Simulation summary

We ran MS-B86bl on monoclinic Al₂In₄NP₅ (Pm) and found that its cell volume per atom is 22.4 Å³ per atom. When tetragonal Zn₂Ni₉Ge (P4/mmm) is calculated with DFT-r2SCAN, the partial DOS of Ni 3d states at E_F per eV and Ni atom is 0.65, the partial DOS of Zn 3d states at E_F per eV and Zn atom is 0.021, the partial DOS of Ge 4s states at E_F per eV and Ge atom is 0.069 and the partial DOS of Ge 4p states at E_F per eV and Ge atom is 0.18. When orthorhombic Ba₄B₁₁O₂₀F (Cmc2₁) is calculated with DFT-r2SCAN, the a-axis lattice constant is 18.874 Å, the unit cell dimension b is 10.758 Å and the lattice parameter c is 8.665 Å. In the lab, it shows a = 18.811, b = 10.715, c = 8.603 Å (296 K, diffraction, on the paper's own axes). When orthorhombic gallium monoxide (Imm2) is calculated with DFT-r2SCAN, the shear modulus μ is 43.6 GPa, the E is 110 GPa, the transverse contraction ratio is 0.26, the crystallographic density D_x is 4.65 g/cc, the bulk modulus under hydrostatic loading is 73.4 GPa and the A_U is 0.83. When orthorhombic sodium zinc orthosilicate (Pna2₁) is calculated with DFT-r2SCAN, the bulk modulus K is 81 GPa. We ran DFT-r2SCAN on Y6Cu2Al (Immm) and found that its C11 is 86.3 GPa, its C12 is 36.6 GPa, its C13 is 47.1 GPa, its C22 is 98.4 GPa, its C23 is 33.8 GPa and its C33 is 87.5 GPa. We ran DFT-HSE06 on interstitial H in AgGaSiSe4 (I-4) and found that its charge-state transition level (+/-) referenced to the VBM is 1.54 eV and its charge-state transition level (+/-) under the CBM is 1.10 eV. When electrons in KHTeOF4 (P21) is calculated with r2SCAN + SOC, the peak relaxation-time-normalized power factor at 300 K is 6.4 ×10¹⁰ W/(m K² s), the peak relaxation-time-normalized power factor at 600 K is 15 ×10¹⁰ W/(m K² s) and the peak relaxation-time-normalized power factor at 900 K is 18 ×10¹⁰ W/(m K² s). We ran DFT-r2SCAN on tetragonal Pb₂Pt (I4/mcm) and found that its Pb-site V_zz is 8.03 ×10²¹ V/m². When IrNi2Cu2Al5 (P4mm) is calculated with vdW-DF-cx, the electronic density of states near the Fermi level (within about 0.2 eV) is 0.277 states/eV per atom. When monoclinic PaNaKTe₃ (P2₁/m) is calculated with r2SCAN+rVV10, the magnitude of the Na quadrupole coupling constant is 0.215 MHz and the highest pure quadrupole resonance frequency of sodium is 0.117 MHz. When trigonal ReTlLiBr₆ (P3̄1c) is calculated with r2SCAN+rVV10 shifted to the HSE06 gap, the n_o(589 nm) is 2.26 and the n (E ∥ c, λ = 589 nm) is 2.31. We ran PET-OMat-S (machine-learned potential) on monoclinic SnPbBa₂Se₃S (Pm) (+2% uniaxial strain parallel to [001]) and found that its cell volume per atom is 33.0 Å³ per atom. When trigonal MoW₂Te₄Se₂ (P3m1) is calculated with DFT-HSE06, the electronic part of the relative permittivity (ε_el) is 12.8, the index of refraction (n) is 3.58, the double refraction is 1.524, the electronic zero-frequency reflectivity R(0) is 0.318 and the electronic contribution to the polarizability is 42.2 Å³ per formula unit. When cubic BiRh₂Sc (Fm3̄m) is calculated with DFT-r2SCAN, the E_f is -0.57 eV/atom. We ran GW (G0W0@HSE06) on CBr4 (I-42m) and found that its calculated E_g is 6.31 eV.